{"formula": "AgTi2", "sg": "I4/mmm, No. 139", "xc": "DFT (r2SCAN)", "elastic shear modulus [GPa]": 49.3, "tensile modulus [GPa]": 130, "Poisson ratio (ν)": 0.32, "crystallographic density D_x [g cm⁻³]": 6.60, "inverse volume compressibility [GPa]": 121, "universal anisotropy index A^U": 2.3}
{"formula": "Li4MnTe3", "sg": "P-3m1", "xc": "r2SCAN+rVV10", "elastic shear modulus [GPa]": 15, "tensile modulus [GPa]": 38}
{"formula": "Ba7MnB6O18", "sg": "R-3, No. 148", "xc": "r2SCAN+U", "elastic shear modulus [GPa]": 30.4, "tensile modulus [GPa]": 80.0, "Poisson ratio (ν)": 0.31, "crystallographic density D_x [g cm⁻³]": 4.88, "inverse volume compressibility [GPa]": 69.7, "universal anisotropy index A^U": 0.12}
{"formula": "CrY2O5", "sg": "Pnma, No. 62", "xc": "r2SCAN+U", "elastic shear modulus [GPa]": 71.0, "tensile modulus [GPa]": 183, "Poisson ratio (ν)": 0.29, "crystallographic density D_x [g cm⁻³]": 4.91, "inverse volume compressibility [GPa]": 142, "universal anisotropy index A^U": 0.27}
{"formula": "Y4CTe2Se", "sg": "P2/m, No. 10", "xc": "DFT (r2SCAN)", "elastic shear modulus [GPa]": 50.6, "tensile modulus [GPa]": 125, "Poisson ratio (ν)": 0.23, "crystallographic density D_x [g cm⁻³]": 5.90, "inverse volume compressibility [GPa]": 77.3, "universal anisotropy index A^U": 0.34}
{"formula": "YFe2GeSi", "sg": "I4mm", "xc": "DFT (r2SCAN)", "elastic shear modulus [GPa]": 66, "tensile modulus [GPa]": 168}
{"formula": "Rb2Li2CeSe4", "sg": "C2/m", "xc": "r2SCAN+rVV10", "elastic shear modulus [GPa]": 17.7, "tensile modulus [GPa]": 44.6, "Poisson ratio (ν)": 0.26, "crystallographic density D_x [g cm⁻³]": 4.31, "inverse volume compressibility [GPa]": 30.8, "universal anisotropy index A^U": 0.41}
{"formula": "LaBa2O3", "sg": "Immm, No. 71", "xc": "DFT (r2SCAN)", "elastic shear modulus [GPa]": 44.8, "tensile modulus [GPa]": 115, "Poisson ratio (ν)": 0.28, "crystallographic density D_x [g cm⁻³]": 6.53, "inverse volume compressibility [GPa]": 88.3, "universal anisotropy index A^U": 0.06}
{"formula": "B2 OsHf", "xc": "DFT (r2SCAN)", "elastic shear modulus [GPa]": 131, "tensile modulus [GPa]": 331, "Poisson ratio (ν)": 0.27, "crystallographic density D_x [g cm⁻³]": 17.9, "inverse volume compressibility [GPa]": 237, "universal anisotropy index A^U": 0.10}
{"formula": "As2S3", "sg": "I2_13, No. 199", "xc": "r2SCAN+rVV10", "elastic shear modulus [GPa]": 1, "tensile modulus [GPa]": 2, "measured": "As2S3 (amorphous): Young's modulus 16.3 GPa; As2S3 (amorphous, glass): shear modulus 6.48 GPa"}
{"formula": "InBi3Ag3S8", "sg": "R-3m, No. 166", "xc": "DFT (r2SCAN)", "elastic shear modulus [GPa]": 19.9, "tensile modulus [GPa]": 54.1, "Poisson ratio (ν)": 0.36, "crystallographic density D_x [g cm⁻³]": 6.45, "inverse volume compressibility [GPa]": 63.1, "universal anisotropy index A^U": 0.66}
{"formula": "Re7B3", "sg": "P6_3mc, No. 186", "xc": "DFT (r2SCAN)", "elastic shear modulus [GPa]": 155, "tensile modulus [GPa]": 410, "Poisson ratio (ν)": 0.32, "crystallographic density D_x [g cm⁻³]": 18.6, "inverse volume compressibility [GPa]": 389, "universal anisotropy index A^U": 0.04, "measured": "density 18.63 g/cm³ (hexagonal, theoretical density), bulk modulus 391 GPa (synchrotron X-ray diffraction under pressure)"}
{"formula": "C16H20AuN4NaO4S6", "sg": "P-1, No. 2", "xc": "r2SCAN+rVV10", "elastic shear modulus [GPa]": 6.8, "tensile modulus [GPa]": 17.4, "Poisson ratio (ν)": 0.29, "crystallographic density D_x [g cm⁻³]": 2.15, "inverse volume compressibility [GPa]": 12.3, "universal anisotropy index A^U": 3.1}
{"formula": "MnCeK2O4", "sg": "P2/c, No. 13", "xc": "r2SCAN+U", "elastic shear modulus [GPa]": 37, "tensile modulus [GPa]": 96}
{"formula": "AlCu2Pt3", "sg": "Cmmm, No. 65", "xc": "DFT (r2SCAN)", "elastic shear modulus [GPa]": 72.6, "tensile modulus [GPa]": 196, "Poisson ratio (ν)": 0.35, "crystallographic density D_x [g cm⁻³]": 15, "inverse volume compressibility [GPa]": 211, "universal anisotropy index A^U": 1.3}
{"formula": "InZn4Ba2Si3", "sg": "P-4m2, No. 115", "xc": "DFT (r2SCAN)", "elastic shear modulus [GPa]": 37.7, "tensile modulus [GPa]": 93.9, "Poisson ratio (ν)": 0.25, "crystallographic density D_x [g cm⁻³]": 5.65, "inverse volume compressibility [GPa]": 61.4, "universal anisotropy index A^U": 0.11}
{"formula": "LaCO3F", "sg": "P-62m, No. 189", "xc": "DFT (r2SCAN)", "elastic shear modulus [GPa]": 44.2, "tensile modulus [GPa]": 117, "Poisson ratio (ν)": 0.33, "crystallographic density D_x [g cm⁻³]": 4.84, "inverse volume compressibility [GPa]": 112, "universal anisotropy index A^U": 0.85, "measured": "LaCO3F (bastnäsite): bulk modulus 105 GPa (single crystal, 298 K, third-order Birch-Murnaghan fit to 11.3 GPa, single-crystal X-ray diffraction)"}
{"formula": "WNbCaO6", "sg": "Pc, No. 7", "xc": "r2SCAN+U", "elastic shear modulus [GPa]": 69.3, "tensile modulus [GPa]": 182, "Poisson ratio (ν)": 0.31, "crystallographic density D_x [g cm⁻³]": 6.04, "inverse volume compressibility [GPa]": 159, "universal anisotropy index A^U": 2.4}
{"formula": "Fe2BiBa3O9", "sg": "P-3m1, No. 164", "xc": "r2SCAN+U", "elastic shear modulus [GPa]": 84.3, "tensile modulus [GPa]": 211, "Poisson ratio (ν)": 0.25, "crystallographic density D_x [g cm⁻³]": 7.17, "inverse volume compressibility [GPa]": 143, "universal anisotropy index A^U": 0.22}
{"formula": "IrCa", "sg": "Pm-3m, No. 221", "xc": "DFT (r2SCAN)", "elastic shear modulus [GPa]": 36, "tensile modulus [GPa]": 95}
{"formula": "Hf2Se3", "sg": "Cc", "xc": "DFT (r2SCAN)", "elastic shear modulus [GPa]": 46.6, "tensile modulus [GPa]": 116, "Poisson ratio (ν)": 0.24, "crystallographic density D_x [g cm⁻³]": 8.73, "inverse volume compressibility [GPa]": 74.6, "universal anisotropy index A^U": 0.17}
{"formula": "ZrY5Sb6", "sg": "C2/m, No. 12", "xc": "r2SCAN+rVV10", "elastic shear modulus [GPa]": 43.8, "tensile modulus [GPa]": 109, "Poisson ratio (ν)": 0.25, "crystallographic density D_x [g cm⁻³]": 6.14, "inverse volume compressibility [GPa]": 71.3, "universal anisotropy index A^U": 1.3}
{"formula": "Ga24Zn7O4N26", "sg": "Imm2, No. 44", "xc": "DFT (r2SCAN)", "elastic shear modulus [GPa]": 28, "tensile modulus [GPa]": 74}
{"formula": "Co2Fe5", "sg": "C2/m, No. 12", "xc": "DFT (r2SCAN)", "elastic shear modulus [GPa]": 94.6, "tensile modulus [GPa]": 244, "Poisson ratio (ν)": 0.29, "crystallographic density D_x [g cm⁻³]": 8.21, "inverse volume compressibility [GPa]": 193, "universal anisotropy index A^U": 0.71}